tetragonal Ga3AlN4 [I-42m]
functional: HSE06@PBE
computed band-gap energy: 3.6 eV
experimental value: Al0.25Ga0.75N (alloy, amorphous): optical gap = 4.1 eV (film, from transmission cutoff near 300 nm, UV-visible transmission)

trigonal InGaSeS [P-3m1]
functional: GW (G0W0@r²SCAN)
computed band-gap energy: 1.9 eV

ceria (CeO2), biaxial ε∥ = -2%, (001) plane
functional: LAK
E_strained − E_unstrained: 15.12 meV per atom
mean in-plane normal stress in the tension-positive convention: -8.276 GPa

fluorite-type PtAl2, biaxial ε∥ = +3%, (110) plane
functional: PBEsol
lowest optical-branch frequency at the BZ center (negative for an imaginary mode): 217.7 cm^-1
electron-phonon interaction constant lambda: 0.444
average distance an electron travels between collisions at 300 K: 12.31 nm

wurtzite ZnTe [P63mc], -1.2% biaxial strain in the (0001) plane
functional: Stillinger-Weber (force field)
mean atomic volume: 28 Å^3/atom
experimental value: unstrained ZnTe (P63mc): volume = 27.59 Å³/atom (diffraction)

L12 Pd3Sn [Pm-3m]
functional: r²SCAN
bandwidth of hyperbolic dispersion: 0.00 eV
C*ab: 4
CIE 1976 lightness (L*): 86
colour coordinate a*: 0.00
color coordinate b*: 4
smallest principal plasma frequency ħω_p: 2.17 eV

AlB2-type ZrB2 [P6/mmm]
functional: PBEsol
heat of formation: -1.1 eV per atom
experimental value: formation enthalpy = -78 kcal/mol (single crystal, 298.15 K)

orthorhombic CuZnTe2 [Pmc21]
functional: PBE
mean atomic volume: 27 Å^3/atom

cubic CaCoH3 [Pm-3m]
functional: r²SCAN
total magnetic moment per atom: 0.0 μ_B/atom

3C-SiC [F-43m], applied [001]–[110] shear of +3.6%
functional: r²SCAN
computed band-gap energy: 1.5 eV
experimental value: unstrained SiC (β, sphalerite, F-43m): band gap = 2.3 eV (298 K)

rhombohedral Hg3UO6 [R-3]
functional: r²SCAN+rVV10
total magnetic moment per atom: 0.0 μ_B/atom

Sm2Ru2O7 pyrochlore
functional: r²SCAN
remark: 4f moments left out; the magnetic order is undecided
total magnetic moment per atom: 0.0 μ_B/atom

trigonal SrMg2N2 [P-3m1]
functional: HSE06+D3
heat of formation: -0.9 eV per atom

TiS2, free-standing 2D crystal, bilayer, one layer rotated by 180°, S directly above Ti
functional: vdW-DF-cx
interlayer binding energy of the bilayer: 0.382 J/m²

tetragonal NaAlSiS4 [I-4]
functional: HSE06
total magnetic moment per atom: 0.0 μ_B/atom

hexagonal diamond Si
functional: rSCAN
conduction-band effective mass: 0.27 m0
experimental value: Si (phase not stated): electron mass = 0.19 m_e (smallest effective mass)